Simulation summary

crystal; symmetry; case; functional; remark; result; experiment
glassy FeWB (atomic ratio Fe:W:B = 77:8:15); -; -; r2SCAN; a learned potential made the glass; "isochoric specific heat capacity from harmonic phonons at 500 K 0.396 J/g·K; isochoric specific heat capacity from harmonic phonons at 600 K 0.402 J/g·K"; -
tetragonal Li2SrAl2O2N2; P42/m, no. 84; -; PBEsol ΔSCF, scaled to measurement; -; estimated position of the lowest-energy 4f–5d absorption of trivalent cerium 2.58 eV; -
wurtz-stannite Li2CdSnS4; -; F_{S} defect, site 2a: 0 0.34 0.11; HSE06; -; "(−1/+1) transition level above the valence band 2.06 eV; (−1/+1) transition level below the conduction band 1.01 eV"; -
V3W2Cr4; P-3m1; -; r2SCAN; -; electronic DOS at the Fermi energy 0.49 per eV per atom; -
tetragonal intermetallic ZrTa4Ru5; P4/mmm, no. 123; -; r2SCAN; -; net spin moment 0.02 μB/atom; -
ZnGa2S4; P-42m; (112) surface; r2SCAN; -; surface energy γ 0.61 J/m²; -
monoclinic intermetallic Y2Ru2Al; C2/c, no. 15; -; r2SCAN; -; ρλ along the worst axis 25.6 ×10⁻¹⁶ Ω m²; -
La2B3C; Imm2; -; PBEsol; -; bulk modulus K 151 GPa; -
hexagonal vanadium sulfide VS; P63/mmc, no. 194; (21-30) face, S termination above 2 V, S and S; r2SCAN; -; out-of-plane displacement of outer sulfur atoms (positive away from the slab centre) -0.04 Å; -
tetragonal Ga5PAs2Sb2; I-4m2, no. 119; neutral Sb_{As} defect, 30-atom host supercell; DD-RSH-CAM; -; "calculated widest DOS gap near the Fermi level E_F 0.817 eV; calculated occupied-unoccupied gap 0.817 eV"; -
matlockite-type BaClF; P4/nmm, no. 129; -; HSE06+D3; -; "isotropic shear modulus 21.8 GPa; polycrystalline Young's modulus E 56.8 GPa; polycrystalline Poisson's ratio ν 0.305; elastic tensor component C11 79.1 GPa; elastic tensor component C12 27.8 GPa; elastic tensor component C13 38.4 GPa"; C11 = 71.9 GPa (sound velocities), C12 = 28.2 GPa (sound velocities), C13 = 31.9 GPa (sound velocities)
BaGdCuSeS2; Cmcm; -; r²SCAN+rVV10; -; "antiferromagnetic ordering temperature 1.4 K; mean-field ordering temperature 3.8 K; Weiss constant θ -4.9 K; spin-wave bandwidth 0.28 meV; highest magnon speed 0.15 km/s"; -
trigonal K3Cr(AsO4)2; P-3m1, no. 164; -; r²SCAN+U; -; "As 4p orbital occupancy per atom 1.2; normalized first moment of the occupied As 4p projected density of states about the VBM -4.82 eV; O 2p orbital occupancy per atom 5.1; normalized first moment of the occupied O 2p projected density of states about the VBM -2.48 eV"; -
monoclinic PtCrSbO6; P21, no. 4; -; r²SCAN+U; -; ΔE_f -1.56 eV per atom; -
rhombohedral sodium mercury phosphide Na4HgP2; R-3m, no. 166; H_{i} defect; r²SCAN+rVV10 with HSE06 band edges; -; "number of unpaired electrons (q = +1) 0.00; number of unpaired electrons (q = 0) 1; number of unpaired electrons (q = -1) 0.00"; -
monoclinic RuPS; P21/c, no. 14; Cl_{S} defect; DD-RSH-CAM; -; "(0/+1) donor level above the valence band 0.40 eV; (0/+1) donor level below the conduction band 0.64 eV; (−1/0) acceptor level above the valence band 0.78 eV; (−1/0) acceptor level below the conduction band 0.26 eV"; -